Calculated properties

crystal, symmetry, case, method, remark, result, experiment
CaGeO3, C2/c, -, HSE, -, computed widest band gap in the vicinity of the Fermi level 4.954 eV; computed energy separation between the highest filled and lowest empty states 4.954 eV, -
BaVO3Cl, Pnma, "F_{O} (2-fold site), site fraction 1/24", HISS, -, computed widest band gap in the vicinity of the Fermi level 4.029 eV; computed energy separation between the highest filled and lowest empty states 4.029 eV; net spin magnetic moment per cell 1 μ_B; maximum site-projected spin moment 0.813 μ_B, -
Rb2MgCl2I2, I4/mmm, "S substituting for I, 1 in 10", r²SCAN, doubtful, computed widest band gap in the vicinity of the Fermi level 3.736 eV; computed energy separation between the highest filled and lowest empty states 0.000 eV, -
alpha-copper(II) orthovanadate, -, -, PBEsol+U, -, computed widest band gap in the vicinity of the Fermi level 1.176 eV; computed energy separation between the highest filled and lowest empty states 1.176 eV, "band gap = 2.18 eV (powder, diffuse reflectance)"
Li2CrO2F, P-3m1, "Co substituting for Li, 1 in 8", HSE, not the ground state, computed widest band gap in the vicinity of the Fermi level 2.425 eV; computed energy separation between the highest filled and lowest empty states 2.425 eV; net spin magnetic moment per cell 14 μ_B; maximum site-projected spin moment 2.603 μ_B, -
hexagonal lithium cadmium borate, -, -, DSH, -, computed widest band gap in the vicinity of the Fermi level 5.721 eV; computed energy separation between the highest filled and lowest empty states 5.721 eV, -
wolframite-type indium vanadate, -, "Al_{In}, site fraction 1/4", r²SCANh, -, computed widest band gap in the vicinity of the Fermi level 2.802 eV; computed energy separation between the highest filled and lowest empty states 2.802 eV, -
InAl2NP2, I-4m2, "O_{N}, site fraction 1/5", r²SCAN, -, computed widest band gap in the vicinity of the Fermi level 0.535 eV; computed energy separation between the highest filled and lowest empty states 0.000 eV, -
zirconium trisulfide (ZrS3), -, isolated sheet, HSEsol, -, computed widest band gap in the vicinity of the Fermi level 1.982 eV; computed energy separation between the highest filled and lowest empty states 1.982 eV, -
MgPb2Se3, P-3m1, "I_{Se} (next to 6 Pb), site fraction 1/12", LAK, -, computed widest band gap in the vicinity of the Fermi level 0.863 eV; computed energy separation between the highest filled and lowest empty states 0.000 eV, -
RbLaTl2Br6, R3, "Se_{Br} (2-fold site), 16.7% Se-doped", HSE, -, computed widest band gap in the vicinity of the Fermi level 2.687 eV; computed energy separation between the highest filled and lowest empty states 0.926 eV; net spin magnetic moment per cell 1 μ_B; maximum site-projected spin moment 0.439 μ_B, -
CuAsO4, C2/c, "neutral V_{Cu}, supercell of 36 atoms", GGA-PBEsol, -, computed widest band gap in the vicinity of the Fermi level 0.762 eV; computed energy separation between the highest filled and lowest empty states 0.033 eV, -
Ag2ZnGeTe4, I-4, "Si substituting for Ge, 1 in 4", r²SCAN, -, computed widest band gap in the vicinity of the Fermi level 0.528 eV; computed energy separation between the highest filled and lowest empty states 0.528 eV, -
B-niobium pentoxide, -, -, r²SCANh, -, computed widest band gap in the vicinity of the Fermi level 3.919 eV; computed energy separation between the highest filled and lowest empty states 3.919 eV, Nb2O5 (phase not stated): band gap = 3.4 eV (n-type)
MoGa3, P4_2/mnm, "Zn_{Ga} (3-fold site), site fraction 1/24", HSE, -, computed widest band gap in the vicinity of the Fermi level 0.296 eV; computed energy separation between the highest filled and lowest empty states 0.000 eV, -
SnSb2Te4, R-3m, -, PBE0+SOC, -, computed widest band gap in the vicinity of the Fermi level 0.643 eV; computed energy separation between the highest filled and lowest empty states 0.643 eV, -
CuGaW2O8, C2/c, -, GGA-PBEsol, -, computed widest band gap in the vicinity of the Fermi level 0.793 eV; computed energy separation between the highest filled and lowest empty states 0.793 eV, -
ZnGeSn2O6, R3, "Al_{Ge}, site fraction 1/4", HSE, -, computed widest band gap in the vicinity of the Fermi level 1.258 eV; computed energy separation between the highest filled and lowest empty states 0.000 eV, -
β-iron disilicide, -, -, HSE, -, computed widest band gap in the vicinity of the Fermi level 1.612 eV; computed energy separation between the highest filled and lowest empty states 1.612 eV, "band gap = 0.85 eV (β, direct, approximate)"
Ba2MnO3, C2/c, "F substituting for O (site 2 of 4), 1 in 12", r²SCAN+rVV10, not the ground state, computed widest band gap in the vicinity of the Fermi level 0.708 eV; computed energy separation between the highest filled and lowest empty states 0.708 eV, -
calcium selenate (CaSeO4), Cmce, "F_{O} (site 1 of 3), site fraction 1/16", r²SCAN, -, computed widest band gap in the vicinity of the Fermi level 3.089 eV; computed energy separation between the highest filled and lowest empty states 1.149 eV, -
BrCl, Cmcm, "neutral Br vacancy, 32-atom cell", HSE06+D3(BJ), -, computed widest band gap in the vicinity of the Fermi level 2.606 eV; net spin magnetic moment per cell 1 μ_B; maximum site-projected spin moment 0.114 μ_B, -
InAlN2, P3m1, "neutral Al-on-In antisite, 36-atom cell", DD-r²SCANH, -, computed widest band gap in the vicinity of the Fermi level 2.590 eV; computed energy separation between the highest filled and lowest empty states 2.590 eV, "Al0.5In0.5N (alloy, wurtzite, P63mc): optical gap = 2.56 eV (film, sputtered on sapphire, degenerate n-type 10^20-10^21 cm-3, Burstein-Moss shifted)"
Na2CaZn2O4, C2/m, -, SCAN, -, computed widest band gap in the vicinity of the Fermi level 2.266 eV; computed energy separation between the highest filled and lowest empty states 2.266 eV, -